Compound	Symmetry	Case	lab value	Theory	Remark	Result
La2 Mg1 O6 V1	#14	-	-	r2SCAN+U	-	phonon cut-off frequency ν_max 724 cm⁻¹; average phonon frequency ⟨ω⟩ 331 cm⁻¹; first-moment Debye temperature 634 K; largest phonon band gap 11 cm⁻¹; energy of zero-point lattice vibrations 61.5 meV atom⁻¹; constant-volume specific heat capacity at 298 K 0.440 J/(g K)
Fm-3m RbF(100) on Pm-3m PbTiO3(100)	-	-	-	r2SCAN+rVV10 with HSE06 band edges	-	VBM of the film relative to the substrate -3.43 eV; CBM of the film relative to the substrate 1.61 eV
C₂₈H₂₂O₂S₄	#14	-	-	r2SCAN+D3(BJ)	-	min. optical phonon freq. at Γ (imag. as negative) 19.10 cm⁻¹
alpha-quartz SiO2	P3221	C on Si's site next to a vacancy of Si	-	DFT-r2SCAN	C_Si–v_Si(0) may not be converged; C_Si–v_Si can rearrange into a lower defect	association energy for C_Si (q = 0) + V_Si (q = 0) ⇌ (C_Si-V_Si) (q = 0) (energy released on pairing) 0.72 eV
Al3 La2 Pd4 Zn1	#21	substitutional Ge on the Al site (Ge_Al) (4-fold site), on 1 of 9 sublattice sites	-	DFT-HSE06	doubtful: it relaxed to a cell whose proportions differ from the given one's by over 8%	average DOS within approximately ±0.4 eV of the Fermi level 0.446 states/eV per atom
Al1 Mn1 Rh1 Ru1	#216	-	-	DFT-r2SCAN	-	electronic DOS at the Fermi energy 0.47 per eV per atom
Cu₂Cd Laves phase	#194	-	-	DFT-r2SCAN	-	electron-phonon resistivity at 300 K 6.9 μΩ-cm
Dy3NiGaS7	P63	-	-	DFT-r2SCAN	-	formation energy -1.77 eV/atom
C6 Ti7	#148	(022̄1) surface plane	-	DFT-PBEsol	-	vacuum work function 3.18 eV
F7 K2 Nb1	#14	-	-	DFT-r2SCAN	-	average on-site IFC (K) 44 N/m; average on-site IFC (Nb) 688 N/m; average on-site IFC (F) 136 N/m
Hg1 Pb2 Te4 Zn1	#12	constrained to the HgSn₂ZnTe₄ lattice	-	PET-OMat-S (machine-learned potential)	-	min. optical phonon freq. at Γ (imag. as negative) 32.86 cm⁻¹
Cd3 Hg2 S8 Zn3	#156	P = 3 GPa	-	Stillinger-Weber (force field)	-	min. optical phonon freq. at Γ (imag. as negative) 29.04 cm⁻¹
4H-SiC	-	substitutional Sr on the Si site (Sr_Si), Wyckoff position 2a (0, 0, 0)	-	r2SCAN with HSE06 band edges	further charges may be stable	charge-state transition level (+/0) referenced to the VBM 1.00 eV; charge-state transition level (+/0) under the CBM 2.14 eV; charge-state transition level (0/-) referenced to the VBM 1.45 eV; charge-state transition level (0/-) under the CBM 1.69 eV; charge-state transition level (-/2-) referenced to the VBM 1.94 eV; charge-state transition level (-/2-) under the CBM 1.20 eV
Ac4 In1 Te3	#221	-	-	the Boltzmann equation for a metal (on r2SCAN's electron-phonon coupling, with PBEsol's spin-orbit correction)	-	electron mean free path λ at 300 K (r2SCAN, with any SOC correction) 20.9 nm; phonon contribution to the electrical resistivity at 300 K at the r2SCAN level, with any spin-orbit coupling (SOC) correction included 26.99 μΩ-cm; electrical resistivity of a square nanowire 8 nm wide at 300 K (r2SCAN, with any SOC correction) 53.3 μΩ-cm; Drude relaxation time at 300 K 25.7 fs; resistivity anisotropy ρ_max/ρ_min (r2SCAN, with any spin-orbit correction) 1.00; minimum over directions of the phonon-limited resistivity ρ at 300 K (r2SCAN, with SOC correction if any) 26.99 μΩ-cm
Ca2 F2 Te1	#139	substitutional Na on the Ca site (Na_Ca), on 1 of 10 sublattice sites	-	rMS-RPBEl	-	theoretical largest gap near EF 1.861 eV; theoretical energy separation between the highest filled and lowest empty states 0.000 eV
Sr3CoMn2O9	C2/m	-	-	r2SCAN+U	-	Bader partial charge averaged over Sr sites 1.63 e; Bader partial charge averaged over Co sites 1.76 e; Bader partial charge averaged over Mn sites 2.00 e; Bader partial charge averaged over O sites -1.18 e
B2 Ca1 O6 Si1	#148	-	-	DFT-r2SCAN	-	Fröhlich coupling constant α for electrons 4.26; e⁻ polaron binding energy 384 meV; polaronic electron mass 6.0 m_0; Fröhlich coupling constant α for holes 6.20; mean polar LO phonon energy 85 meV
luzonite Cu₃AsS₄	-	temperature: 300	Cu3AsS4 (Pmn21): thermal conductivity 3.02 W/(m K) (300 K)	Boltzmann equation in r2SCAN+rVV10	without scattering by electrons	mean phonon thermal conductivity κph at 300 K calculated using r2SCAN with van der Waals corrections 5.65 W/(m K); smallest principal value of the lattice thermal conductivity tensor at 300 K from the Boltzmann transport equation with r²SCAN 5.16 W/(m K); r2SCAN Boltzmann-transport lattice thermal conductivity anisotropy (highest/lowest direction) at 300 K 1.14
Cr1 Ga2 Mn1 Rh4	#123	-	-	DFT-r2SCAN	-	bulk modulus B0 204 GPa
Ba1 Cu1 Zn4	#12	-	-	DFT-r2SCAN	metallic, and in good metals electrons carry most of the heat	bulk-to-shear modulus ratio 3.11; longitudinal wave velocity 3.09 km s⁻¹; shear sound velocity 1.47 km s⁻¹; mean sound speed 1.65 km s⁻¹; T_Debye 180 K; minimal lattice thermal conductivity (k_min) 0.45 W/(m K)
Ba2 Ga1 N1 Pt1	#11	-	-	r2SCAN+rVV10	-	absorptive part of the interband relative permittivity at 3 eV 13; absorptive part of the interband relative permittivity at 5 eV 5.7
Rh1 Y1 Zn11	#12	-	-	DFT-r2SCAN	-	single-crystal elastic constant C11 162 GPa; single-crystal elastic constant C12 69.5 GPa; single-crystal elastic constant C13 68.5 GPa; single-crystal elastic constant C22 156 GPa; single-crystal elastic constant C23 86.4 GPa; single-crystal elastic constant C33 159 GPa
K3RbAl4As4O2	P1	-	-	DFT-PBEsol	doubtful	harmonic mean of the directional hole effective masses 0.422 m_0
non-crystalline O-Zr-Al (18.2 at.% Zr and 18.2 at.% Al, balance O)	-	substitutional Hf on the Zr site (Hf_Zr), averaged over sites	-	DFT-r2SCAN	the same calculation in HSE06 failed its lab check; a learned potential made the glass	charge-state transition level (+/0) referenced to the VBM 0.17 eV; charge-state transition level (0/-) referenced to the VBM 3.89 eV
Te4 Y2 Zn1	#62	-	-	r2SCAN+rVV10	-	theoretical lowest direct bandgap 1.28 eV; theoretical band gap with SOC 0.99 eV
Al2 B1 In1 N1 P3	#8	-	-	MACE-MPA-0 (machine-learned potential)	-	volume 17.1 Å³ per atom
Fe2CrMn	Fm-3m	-	-	SOGGA11	-	Debye temperature from elastic constants 461.3 K
Nb1 Rh2	#227	-	-	SG4	-	bulk modulus B0 264 GPa
tetragonal TaO₂(110)/tetragonal Pt₂Si(101)	-	-	-	r2SCAN+rVV10	-	work of separation per unit area 1.58 J m⁻²; minimum interfacial distance 2.11 Å; contact potential difference (CPD) -1.68 eV
Ba1 Cu2 S2	#139	-	Ba1 Cu2 S2 (phase not stated): band gap 2.3 eV	DFT-HSE06	-	theoretical band gap 1.44 eV
Ge1 Mg3 Te4	#121	-	-	r2SCAN+rVV10 shifted to the HSE06 gap	-	theoretical absorption threshold measured from the band-gap energy 0.68 eV; direct absorption edge (α = 10 μm⁻¹) 2.32 eV; direct-transition absorption coefficient α(589 nm) 0.00 per μm; photovoltaic efficiency limit of a 0.5 μm film from direct optical transitions 11.4 %
NH4HS2O7	P21/c	-	-	r2SCAN+rVV10	-	E_hull 4 meV atom⁻¹; E_coh per atom 3.94 eV/atom; mass density 2.10 g cm⁻³